Computed values

CaSnO2S (P4mm) by HSE06 → calculated band gap 1.81 eV
UW2Se6 (Cm) by HSE06+D3 → formation energy -0.67 eV per atom
Mn3Ni12In (P4/mmm) by r2SCAN → electrons per atom (filled shells, In 5p) 2.6, band centre from the Fermi level (filled shells, In 5p) -4.13 eV
YbAg2Si2 (I4/mmm), Pb substituting for Ag, 1 in 10 by rMS-RPBEl (remark: doubtful) → density of states within about 0.4 eV of the Fermi level 0.241 states/eV per atom
YMg2Rh3 (P-3m1) by r2SCAN → states at the Fermi level per eV per atom of its element (Y 4d) 0.29, states at the Fermi level per eV per atom of its element (Rh 4d) 0.58
Fe4GaAl5 (Pmmm) by r2SCAN → bulk modulus 113 GPa
Cs4Rb2Zn2O5 (Cm) by r2SCAN → energy above hull 8 meV/atom, cohesive energy 3.01 eV/atom, density 4.79 g/cm³
SrRuGe3 (P6_3/mmc) by r2SCAN → states at the Fermi level per eV per atom of its element (Sr 4d) 0.065, states at the Fermi level per eV per atom of its element (Ru 4d) 0.34, states at the Fermi level per eV per atom of its element (Ge 4s) 0.007, states at the Fermi level per eV per atom of its element (Ge 4p) 0.13
BaGdAuSe2S (Cmcm) by r2SCAN+rVV10 → formation energy -1.78 eV per atom
Sr2InNpS6 (P2_1/c), Mössbauer signal from 237Np nuclei by r2SCAN+rVV10 → isomer shift against NpAl2 (Np) -21 mm/s
ScIrSn (P6_3/mmc) by r2SCAN → colour CIELAB (L*) 75, colour CIELAB (a*) -1, colour CIELAB (b*) 0.00, colour CIELAB (C*) 1
rocksaline MgMoN2 by HSE06 → volume 9.5 Å³ per atom [measured: volume = 9.68 Å³/atom (298 K, diffraction)]
Na3Mg2RuO6 (C2/m) by r2SCAN → elastic constant (C11) 247 GPa, elastic constant (C12) 65.4 GPa, elastic constant (C13) 45.6 GPa, elastic constant (C22) 251 GPa, elastic constant (C23) 46.2 GPa, elastic constant (C33) 202 GPa
Y2MnGa8 (P4/mmm) by r2SCAN → nearest neighbours (Mn–Ga) 2.52 Å, nearest neighbours (Ga–Ga) 2.66 Å, nearest neighbours (Y–Ga) 3.00 Å
C8H17N5O5Zn (C2) by r2SCAN+rVV10 → electron mass (along c) 5.8 m_e
La4GeTe2Se (P2/m) by r2SCAN+rVV10 → elastic constant (C11) 105 GPa, elastic constant (C12) 32.0 GPa, elastic constant (C13) 48.7 GPa, elastic constant (C22) 108 GPa, elastic constant (C23) 49.6 GPa, elastic constant (C33) 91.6 GPa